trigonal Sr3Ga3Ge2SbO14 (space group P321) / an estimate of Ce³⁺'s light (r2SCAN+U ΔSCF and a learned potential's force constants) / estimated Ce³⁺ Stokes shift 0.45 eV / estimated FWHM of each of the two Ce³⁺ emission bands at 300 K 273 meV
monoclinic Y2AlSiO5N (space group C2) / an estimate of Ce³⁺'s light (r2SCAN+U ΔSCF and a learned potential's force constants) / estimated Ce³⁺ Stokes shift 0.30 eV / estimated FWHM of each of the two Ce³⁺ emission bands at 300 K 227 meV
monoclinic Li3SrCaPN4 (space group P2_1) / an estimate of Ce³⁺'s light (r2SCAN+U ΔSCF and a learned potential's force constants) / estimated Ce³⁺ Stokes shift 0.48 eV / estimated FWHM of each of the two Ce³⁺ emission bands at 300 K 290 meV
tetragonal LaMg2PN4 (space group I-42m) / an estimate of Ce³⁺'s light (PBEsol ΔSCF and a learned potential's force constants) / estimated Ce³⁺ Stokes shift 0.21 eV / estimated FWHM of each of the two Ce³⁺ emission bands at 300 K 188 meV